| compound | space group | system | functional | remark | result | measured |
|---|---|---|---|---|---|---|
| hexagonal YCuGe | P63mc, no. 186 | on the lattice of CuYSn | PET-OMAD-S (machine-learned potential) | without LO-TO splitting | ω_max(Γ) 182 cm⁻¹ | - |
| B2 AlCo | - | Ge substitutional on Co, 1 in 16 | GGA-PBEsol | - | DOS within ~0.4 eV of EF 0.545 states/eV per atom; degree of spin polarisation around EF 2.53 %; cell spin magnetic moment 0.957 μB; highest spin magnetic moment among all atomic sites 0.111 μB | - |
| monoclinic AlIn5NP5 | Cm, no. 8 | neutral P-site vacancy (site 3 of 5), 24-atom cell, from the pure elements | r²SCAN | - | defect formation enthalpy ΔHf 2.7 eV | - |
| monoclinic Lu(CH3ON)2(HCO2)3 | C2, no. 5 | - | r²SCAN | - | refractive index n for polarisation along θ = 71° from z, φ = 180° from x 1.581; n (E ∥ b) 1.620; refractive index n for polarisation along θ = 19° from z, φ = 0° from x 1.627 | - |
| cubic ZnLiSb | - | - | r²SCAN | - | largest linear electro-optic coefficient 8.09 pm/V; (n³r)_max 356 pm/V; maximum n³r/ε with ε along the applied field 19.6 pm/V; refractive index n 3.529 | - |
| tetragonal SnCs2ClBr5 | I4mm, no. 107 | - | r²SCAN | - | electron band mass 0.44 m0 | - |
| tetragonal GaInZnTe4 | I-4, no. 82 | - | SOGGA | - | electron band mass 0.39 m0 | - |
| LaZnSiH | P3m1 | temperature: 300 | HSE | - | largest principal value of the lattice thermal conductivity tensor at 300 K (HSE06, phonon BTE) 8.40 W m⁻¹ K⁻¹; average isotopically pure lattice thermal conductivity at 300 K (BTE, HSE06) 7.98 W m⁻¹ K⁻¹; four-phonon scattering fraction for heat-carrying phonons at 300 K (BTE, HSE06) 8.9 %; HSE06 BTE mean free path Λ50 at 50% thermal conductivity accumulation at 300 K 59.1 nm; κL along a at 300 K (HSE06, BTE) 8.40 W m⁻¹ K⁻¹; κ_lat along the b axis at 300 K from the phonon Boltzmann equation in HSE06 8.40 W m⁻¹ K⁻¹ | - |
| tetragonal Y2Sr2CP2 | P4/mmm, no. 123 | - | r²SCAN | the magnetic order is undecided | largest atomic magnetic moment 0.04 μB; μ_0M_s 0.01 T; abs(P(EF)) 32 % | - |
| monoclinic PaI3Br | C2/m, no. 12 | - | r²SCAN+rVV10 | - | E_above_hull 47 meV/atom; cohesive energy Ec 3.76 eV per atom; density ρ 5.34 g/cm3; formation energy with SOC -1.205 eV per atom | - |
| Rh3PtGa2 | P2/m | - | r²SCAN | - | intraband plasma frequency 4.93 eV; Fermi velocity vF (rms) 4.35 ×10⁵ m/s; product of electrical resistivity ρ and carrier mean free path λ 9.63 ×10⁻¹⁶ Ω m²; smallest intraband plasma frequency 4.09 eV; ħω_p (max) 5.89 eV; ρ0λ along the best axis 6.42 ×10⁻¹⁶ Ω m² | - |
| rutile IrO2 (100) grown on SiC (110) [F-43m] | - | - | r²SCAN+rVV10 | - | shortest nearest-neighbour distance across the interface 1.67 Å; interface dipole 0.29 eV | - |
| monoclinic Al3V2 | C2/m, no. 12 | - | r²SCAN | - | bulk elastic modulus 140 GPa | - |
| HfTe2/monolayer HfS2 contact | - | - | r²SCAN+rVV10 with HSE06 band edges | this method failed a lab check: a barrier's change between two contacts, against spectra | Schottky barrier to the conduction band 0.269 eV; Schottky barrier to the valence band 1.784 eV | - |
| In3ScO6 | R-3 | +3.6% shear strain between [11-20] and [0001] | r²SCAN | doubtful | harmonic mean of the directional hole effective masses 2.153 m0 | - |
| Rb8Fe2O7 | P21/c | (100) surface, ending in O over Rb | r²SCAN+U | - | surface energy per unit area 0.4 J/m² | - |
| monoclinic Cu9Sc2Ca | C2/m, no. 12 | - | GGA-PBEsol | doubtful: the k-mesh, or the interpolation on it, may be too coarse | DOS within ~0.4 eV of EF 0.625 states/eV per atom | - |
| tetragonal ZnMnLa2As2S2 | P-4m2, no. 115 | +1% biaxial strain in the (100) plane, other dimensions held | HSEsol | - | highest spin magnetic moment among all atomic sites 4.245 μB | - |
| orthorhombic MnBaLiO3 | Cmcm, no. 63 | - | r²SCAN+U | - | frequency of the highest phonon mode 655 cm⁻¹; ωLO,max at Γ 641 cm⁻¹; mean vibrational frequency 310 cm⁻¹; equivalent Debye temperature for the first phonon frequency moment 595 K; maximum phonon gap width Δω_max 0 cm⁻¹; E_ZPE 57.7 meV/atom | - |
| ZrSe2 | R-3m | - | HSE | - | computed lowest direct bandgap 1.823 eV | ZrSe2 (P-3m1): smallest direct gap = 1.61 eV |
| rhombohedral NbAg3S3Se | R3m, no. 160 | - | r²SCAN | - | electron band mass 1.33 m0 | - |
| Li2B4O7 | I41cd | - | rVV10, Reuss's bound, as under hydrostatic pressure | - | bulk elastic modulus 38 GPa | - |
| rhombohedral CaSnF6 (11-20)/tetragonal YPO4 (110) interface | - | - | r²SCAN+rVV10 with HSE06 band edges | - | ΔEv (CaSnF6 relative to YPO4) -2.70 eV; ΔEc (CaSnF6 relative to YPO4) -2.60 eV | - |
| Ba6Ag2N | P21/c | - | r²SCAN | - | average Bader charge of Ba 0.93 e; average Bader charge of Ag -1.75 e; average Bader charge of N -1.87 e | - |
| Sr5Bi2Te2S6 | P-3m1 | at 600 K | r²SCAN+rVV10 | - | phonon frequency below which 50% of the heat is carried for a grain size of 100 nm 54 cm⁻¹; phonon frequency below which 90% of the heat is carried for a grain size of 100 nm 141 cm⁻¹ | - |
| tetragonal Sr4P2O (101) grown on rhombohedral Al2O3 (0001) | - | - | r²SCAN+rVV10 | - | work of separation (WoS) 2.24 J/m²; shortest nearest-neighbour distance across the interface 1.76 Å; interface dipole -2.37 eV | - |
| trigonal SiAs4Te7 | P-3m1, no. 164 | - | r²SCAN+D4 | - | density ρ 6.14 g/cm3 | - |
| CuTa2O6 | Pmmm | - | r²SCAN | - | absolute local spin moment on Cu including SOC 0.66 μB; total spin magnetization with SOC 0.50 μB per formula unit | - |
| orthorhombic Li4Si2H | Cmmm, no. 65 | - | r²SCAN | - | ΔEf -0.3 eV per atom | - |
| rhombohedral LiBiC2O6 | R-3, no. 148 | - | r²SCAN | - | shortest C–O distance 1.29 Å; shortest Li–O distance 2.13 Å; shortest Bi–O distance 2.40 Å | - |
| trigonal Mg2SrP2 | P-3m1, no. 164 | at 600 K | r²SCAN | - | third-order anharmonic force in classically sampled thermal configurations as a percent of the harmonic force 25; percentage contribution of four-phonon processes to the scattering of heat-carrying phonons 8; wave-like tunneling share of κL in percent 4 | - |
| tetragonal AlMg2AgS4 | I-42m, no. 121 | - | r²SCAN | - | powder d_eff 1.30 pm/V; max. d_SHG (all polarizations parallel) 1.78 pm/V; Miller coefficient 0.032 pm/V | - |